Calculated properties

Crystal & Space group & System & lab value & Method & Remark & Result \\
\hline
RbLaS2 & R-3m & - & - & r²SCAN+rVV10 & - & phonon entropy at 50 K 20.0 J/(mol K); phonon entropy at 100 K 56.4 J/(mol K); phonon entropy at 200 K 112.4 J/(mol K); phonon entropy at 298 K 149.6 J/(mol K); phonon entropy at 600 K 217.6 J/(mol K); phonon entropy at 1000 K 268.0 J/(mol K) \\
Mn3VS6 & R3 & - & - & r2SCAN meta-GGA & - & convex hull distance ΔE_hull 43 meV/atom; cohesive energy 4.16 eV per atom; DOS at the Fermi level 0.31 per eV per atom; bare linear specific-heat coefficient γb 7.3 mJ/(mol K²); calculated density 3.80 g/cc \\
Li2Mg3Si2 & R3m & element: Li & - & r²SCAN, harmonic, at constant volume & - & harmonic heat capacity CV at 298 K (r2SCAN) 154.0 J/(mol K) \\
Fe2MnAl & I4mm & - & - & r2SCAN meta-GGA & - & specific heat (300 K) 0.487 J/(g K); electronic part of the specific heat 2.0 J/(mol K) \\
Zr3Ni12Al & P4/mmm & - & - & r2SCAN meta-GGA & - & convex hull distance ΔE_hull 20 meV/atom; cohesive energy 5.20 eV per atom; DOS at the Fermi level 0.31 per eV per atom; bare linear specific-heat coefficient γb 11.5 mJ/(mol K²); calculated density 8.46 g/cc \\
Bi3Se2S2 & C2/m & - & - & r²SCAN+rVV10 & - & convex hull distance ΔE_hull 134 meV/atom; cohesive energy 3.03 eV per atom; DOS at the Fermi level 0.39 per eV per atom; bare linear specific-heat coefficient γb 6.37 mJ/(mol K²); calculated density 6.87 g/cc; E_form (SOC) -0.217 eV per atom \\
Sc3CNS & P-3m1 & - & - & r2SCAN meta-GGA & - & convex hull distance ΔE_hull 120 meV/atom; cohesive energy 6.21 eV per atom; DOS at the Fermi level 0.27 per eV per atom; bare linear specific-heat coefficient γb 3.78 mJ/(mol K²); calculated density 3.84 g/cc \\
beta-AuSe & - & - & standard entropy 75.48 J/(mol K) (powder, 298.15 K, EMF of solid-state galvanic cells) & r²SCAN+rVV10 & - & phonon entropy at 50 K 18.2 J/(mol K); phonon entropy at 100 K 38.4 J/(mol K); phonon entropy at 200 K 67.0 J/(mol K); phonon entropy at 298 K 85.6 J/(mol K); phonon entropy at 600 K 119.8 J/(mol K); phonon entropy at 1000 K 145.0 J/(mol K) \\
Ca3Co4Sn4 & I-43m & - & - & r2SCAN meta-GGA & - & convex hull distance ΔE_hull 160 meV/atom; cohesive energy 3.73 eV per atom; DOS at the Fermi level 0.78 per eV per atom; bare linear specific-heat coefficient γb 20.4 mJ/(mol K²); calculated density 6.00 g/cc; E_form (SOC) -0.263 eV per atom \\
ScAu5 & C2/m & - & - & r2SCAN meta-GGA & - & convex hull distance ΔE_hull 63 meV/atom; cohesive energy 3.95 eV per atom; DOS at the Fermi level 0.38 per eV per atom; bare linear specific-heat coefficient γb 5.34 mJ/(mol K²); calculated density 15.95 g/cc; E_form (SOC) -0.432 eV per atom \\
Ti2Ge2O5 & P-4m2 & - & - & PET-MAD, harmonic, on a structure that the potential relaxed and DFT didn't & - & edge ratio ν_high/ν_low of the lowest-lying vibrational band gap predicted by an ML potential (1 for a gapless spectrum) 1; ZPE (MLIP) 64.6 meV/atom; harmonic lattice entropy at 298 K from ML force field phonons 177.3 J/(mol K) \\
Ti3MoIr2 & Cmmm & - & - & PBEsol+DMFT & - & electronic heat capacity coefficient 7.572 mJ/(mol K²) \\
amorphous Sn79In21 oxide & - & - & - & r²SCAN+rVV10 & a learned potential made the glass & S_vib at T = 300 K 2.42 k_B per atom; vibrational zero-point energy 67.3 meV/atom \\
CoNiAuCuN & Pmmm & - & - & PBEsol+DMFT & - & electronic heat capacity coefficient 65.20 mJ/(mol K²) \\
NdNiGe2 & Cmcm & - & - & r2SCAN meta-GGA & - & convex hull distance ΔE_hull 0.0 meV/atom; DOS at the Fermi level 0.42 per eV per atom; bare linear specific-heat coefficient γb 3.96 mJ/(mol K²); calculated density 7.80 g/cc \\
ZnInGaO4 & Cmcm & - & - & r2SCAN meta-GGA & - & phonon entropy at 50 K 9.8 J/(mol K); phonon entropy at 100 K 37.1 J/(mol K); phonon entropy at 200 K 94.5 J/(mol K); phonon entropy at 298 K 143.5 J/(mol K); phonon entropy at 600 K 249.2 J/(mol K); phonon entropy at 1000 K 333.9 J/(mol K) \\
SrIr2O4 & Pnma & element: Sr & - & harmonic phonons in HSE06 (as a correction to r²SCAN's) & - & upper-to-lower edge frequency ratio of the lowest phonon band gap (HSE06, 1 if no gap) 1.13; HSE06 zero-point energy 68.7 meV/atom; S_vib (298 K, HSE06) 130.9 J/(mol K); CV (298 K, harmonic, HSE06) 130.9 J/(mol K); centroid of the Sr partial vibrational density of states (VDOS) in HSE06 164 cm⁻¹; average force constant of strontium (HSE06) 154 N/m \\
Au2RuBr6 & R-3 & - & - & PBEsol+DMFT & - & electronic heat capacity coefficient 33.993 mJ/(mol K²) \\
LaPdZnGa2 & I-4m2 & - & - & r2SCAN meta-GGA & - & convex hull distance ΔE_hull 34 meV/atom; cohesive energy 3.74 eV per atom; DOS at the Fermi level 0.57 per eV per atom; bare linear specific-heat coefficient γb 6.70 mJ/(mol K²); calculated density 7.62 g/cc \\
Zr4AgIn3 & I4/mmm & - & - & r2SCAN meta-GGA & - & convex hull distance ΔE_hull 25 meV/atom; cohesive energy 4.43 eV per atom; DOS at the Fermi level 0.84 per eV per atom; bare linear specific-heat coefficient γb 15.84 mJ/(mol K²); calculated density 7.94 g/cc \\
V3F10 & Pmma & - & - & r²SCAN+U & - & convex hull distance ΔE_hull 55 meV/atom; DOS at the Fermi level 0.26 per eV per atom; bare linear specific-heat coefficient γb 7.9 mJ/(mol K²); calculated density 3.40 g/cc \\
MgSn4As5 & P3m1 & - & - & r²SCAN+rVV10 & - & convex hull distance ΔE_hull 105 meV/atom; cohesive energy 3.21 eV per atom; DOS at the Fermi level 0.12 per eV per atom; bare linear specific-heat coefficient γb 2.7 mJ/(mol K²); calculated density 4.73 g/cc; E_form (SOC) -0.109 eV per atom \\
BaMnPtO6 & P312 & - & - & r2SCAN meta-GGA & - & constant-volume heat capacity at 50 K 34.2 J/(mol K); constant-volume heat capacity at 100 K 72.0 J/(mol K); constant-volume heat capacity at 200 K 133.2 J/(mol K); constant-volume heat capacity at 298 K 170.1 J/(mol K); constant-volume heat capacity at 600 K 207.9 J/(mol K); constant-volume heat capacity at 1000 K 217.8 J/(mol K) \\
GdLu3S6 & P21/m & - & - & r2SCAN meta-GGA & - & phonon entropy at 50 K 36 J/(mol K); phonon entropy at 100 K 107 J/(mol K); phonon entropy at 200 K 232 J/(mol K); phonon entropy at 298 K 321 J/(mol K); phonon entropy at 600 K 488 J/(mol K); phonon entropy at 1000 K 614 J/(mol K) \\
defect chalcopyrite ZnIn2Se4 & - & - & - & r²SCAN+rVV10 & - & phonon entropy at 50 K 43.4 J/(mol K); phonon entropy at 100 K 109.2 J/(mol K); phonon entropy at 200 K 207.9 J/(mol K); phonon entropy at 298 K 273.0 J/(mol K); phonon entropy at 600 K 392.0 J/(mol K); phonon entropy at 1000 K 480.9 J/(mol K) \\
EuOsIrSi2 & I-4m2 & - & - & r2SCAN meta-GGA & - & convex hull distance ΔE_hull 0.0 meV/atom; cohesive energy 6.22 eV per atom; DOS at the Fermi level 0.62 per eV per atom; bare linear specific-heat coefficient γb 7.30 mJ/(mol K²); calculated density 11.36 g/cc; E_form (SOC) -0.856 eV per atom \\
LaTiAu2Zn & I-4m2 & - & - & PBEsol+DMFT & - & electronic heat capacity coefficient 14.250 mJ/(mol K²) \\
Pt8Ga7Sn8Sb & F-43m & - & - & r²SCAN, harmonic & - & ratio of upper to lower edge energy of the lowest-energy phonon gap with the r2SCAN meta-GGA (taken as 1 if gapless) 1; E_ZPE (r2SCAN) 22.7 meV/atom; lattice vibrational entropy (r2SCAN, T = 298 K) 977 J/(mol K) \\
LaCeBe26 & F432 & - & - & r2SCAN meta-GGA & - & convex hull distance ΔE_hull 0.0 meV/atom; cohesive energy 3.96 eV per atom; DOS at the Fermi level 0.28 per eV per atom; bare linear specific-heat coefficient γb 18.2 mJ/(mol K²); calculated density 3.07 g/cc \\
CaPd6Sn & P-6m2 & - & - & r2SCAN meta-GGA & - & convex hull distance ΔE_hull 36 meV/atom; cohesive energy 4.24 eV per atom; DOS at the Fermi level 0.26 per eV per atom; bare linear specific-heat coefficient γb 4.88 mJ/(mol K²); calculated density 10.03 g/cc; E_form (SOC) -0.494 eV per atom \\
ordered CuGa1.5Al0.5 & P-4m2 & - & - & r2SCAN meta-GGA & - & convex hull distance ΔE_hull 5 meV/atom; cohesive energy 3.45 eV per atom; DOS at the Fermi level 0.29 per eV per atom; bare linear specific-heat coefficient γb 2.04 mJ/(mol K²); calculated density 6.40 g/cc \\
CdAlIO6 & P-31c & - & - & r2SCAN meta-GGA & - & phonon entropy at 50 K 9.9 J/(mol K); phonon entropy at 100 K 36.0 J/(mol K); phonon entropy at 200 K 94.5 J/(mol K); phonon entropy at 298 K 150.3 J/(mol K); phonon entropy at 600 K 278.1 J/(mol K); phonon entropy at 1000 K 386.1 J/(mol K) \\